crystal  space group  case  experiment  method  remark  result
Si5P6H14  I213  -  -  DD-r2SCANH  -  bandgap difference (lowest direct − fundamental, DD-r2SCANH) 0.03 eV
HgMgTe2  R3m  Hg_Te[0] (next to 1 Hg and 3 Mg), 28-atom cell  -  LAK  -  calculated widest gap in the density of states around E_F 0.905 eV; calculated E_LUMO − E_HOMO 0.905 eV
Ta3NbCo8  Imm2  -  -  PBEsol  -  net magnetization 0.06 μB/atom
La3Al11  Immm  -  -  r2SCAN  -  stiffness coefficient c44 57.0 GPa; stiffness coefficient c55 59.4 GPa; stiffness coefficient c66 66.2 GPa
a-Al0.6Dy0.4O1.5/GaN  -  -  -  r2SCAN with hybrid band edges  a learned potential made the glass; this method failed a lab check: barrier for electrons; 4f levels left out  CBO (Al0.6Dy0.4O1.5 relative to GaN) 2.098 eV
CuV6O15  P-1  -  -  r2SCAN+U  -  Cu 3d orbital occupancy per atom 9.4; occupied Cu 3d band center relative to the Fermi level -1.80 eV; V 3d orbital occupancy per atom 2.9; occupied V 3d band center relative to the Fermi level -4.92 eV; O 2p orbital occupancy per atom 4.8; occupied O 2p band center relative to the Fermi level -4.41 eV
SrLaCoRuO6  Pc  -  -  r2SCAN+U  -  site-averaged Co spin moment (incl. induced contributions) 3 μB; site-averaged Ru spin moment (incl. induced contributions) 3 μB
Ca3Co3(AsO4)4  P21/c  -  -  HSE06  -  calculated band gap E_g 4.20 eV
(HfO2)0.86(TiO2)0.09(SiO2)0.05 glass  -  -  -  r2SCAN with HSE06's shift  a learned potential made the glass  calculated Tauc optical gap 4.49 eV; refractive index at a wavelength of 633 nm 2.092
LaC2  C2/c  -  LaC2 (I4/mmm): volume 16.95 Å³/atom (diffraction)  r2SCAN  -  V/N 17.3 Å³/atom
amorphous Si50B45Li5 oxide  -  -  -  r2SCAN+rVV10  a learned potential made the glass; the cells have voids; this method failed its lab check; its conductivities tend to be low  κ_AF at 600 K 0.959 W m-1 K-1
scheelite-type BaMoO4  I41/a  Co substituting for Mo, 1 in 4  undoped BaMoO4 (scheelite, I41/a): optical gap 4.47 eV (powder, ball-milled 30 min at 850 rpm, crystallite size 27 nm, UV-Vis absorption)  HSE06  -  calculated widest gap in the density of states around E_F 2.203 eV; calculated E_LUMO − E_HOMO 2.203 eV; total spin moment per cell 3 μB; maximum local spin moment 1.849 μB
Cu2HgSnSe3S  Cm  -  -  r2SCAN + SOC  The undoped crystal's own electrons and holes change the coefficient by 10 μV/K or more up to 10¹⁹ per cm³ at 300 K, up to 10²⁰ at 600 K and up to 10²⁰ at 900 K, and the second set's often at heavier doping and lower temperature too. Those values, of which some even have their sign reversed, hang on the gap, and on giving electrons and holes the same relaxation time. r2SCAN can close a real gap. HSE06 gives these bands a gap of 0.40 eV  Seebeck coefficient along the most conductive principal axis at 300 K without doping -39 μV/K; Seebeck coefficient along the most conductive principal axis at 600 K without doping -44 μV/K; Seebeck coefficient along the most conductive principal axis at 900 K without doping -55 μV/K; Seebeck coefficient α without doping (second most conductive axis, T = 300 K) -68 μV/K; Seebeck coefficient α without doping (second most conductive axis, T = 600 K) -57 μV/K; Seebeck coefficient α without doping (second most conductive axis, T = 900 K) -71 μV/K
Ge15As22Te63 glass (at.%)  -  -  -  r2SCAN+rVV10  a learned potential made the glass  high-frequency relative permittivity (ε_∞) 16.2; static permittivity ε_s 25.9
HgZnSi2Bi4  I-4  -  -  PBEsol  -  wavenumber of the lowest-lying optical phonon at the Brillouin zone centre (negative if imaginary) 11.61 1/cm
Y3Mg3Co  Fd-3m  -  -  r2SCAN  -  volume-specific absorption cross-section σ_abs/V of a small sphere in H₂O (400–700 nm) 23 μm²/μm³; volume-specific absorption cross-section σ_abs/V of a small sphere in H₂O (700–1350 nm) 5.4 μm²/μm³
YAlSi  I41md  -  -  r2SCAN  -  ΔH_f -0.67 eV per atom
Ti3CrCN  Amm2  -  -  PBEsol  -  net magnetization 0.06 μB/atom
YCu2ScTe4  P2/m  positive charge carriers (holes)  -  r2SCAN + SOC  The undoped crystal's own electrons and holes change the coefficient by 10 μV/K or more up to 10¹⁸ per cm³ at 300 K, up to 10¹⁹ at 600 K and up to 10²⁰ at 900 K, and the second set's often at heavier doping and lower temperature too. Those values hang on the gap, and on giving electrons and holes the same relaxation time. r2SCAN usually makes a gap too narrow. HSE06 gives these bands a gap of 0.49 eV  maximum PF/τ at 300 K with a Seebeck coefficient of at least 100 μV/K in magnitude 3.8 ×10¹⁰ W/(m K² s)
tetragonal GeO2  -  -  band gap 4.68 eV (rutile, 10 K, optical absorption)  HSEsol  -  calculated band gap E_g 3.58 eV
CoGaGe  P4/nmm  Au_Co, 1 in 8  -  PBEsol+DMFT  -  largest long-lived d-shell local moment in the paramagnetic state 0.358 μB; max. instantaneous d moment 1.392 μB
CaZn4  I4/mmm  -  -  r2SCAN  -  reflectivity for light of wavelength 450 nm 76 %; reflectivity for light of wavelength 550 nm 71 %; reflectivity for light of wavelength 633 nm 72 %; reflectivity for light of wavelength 650 nm 73 %
CaZnGa  P-6m2  -  -  r2SCAN  -  average atomic basin volume of calcium from Bader analysis 14.1 Å^3; average atomic basin volume of zinc from Bader analysis 22.9 Å^3; average atomic basin volume of gallium from Bader analysis 26.4 Å^3
ZrPtSi  F-43m  -  -  r2SCAN  -  wavenumber of the lowest-lying optical phonon at the Brillouin zone centre (negative if imaginary) 209.6 1/cm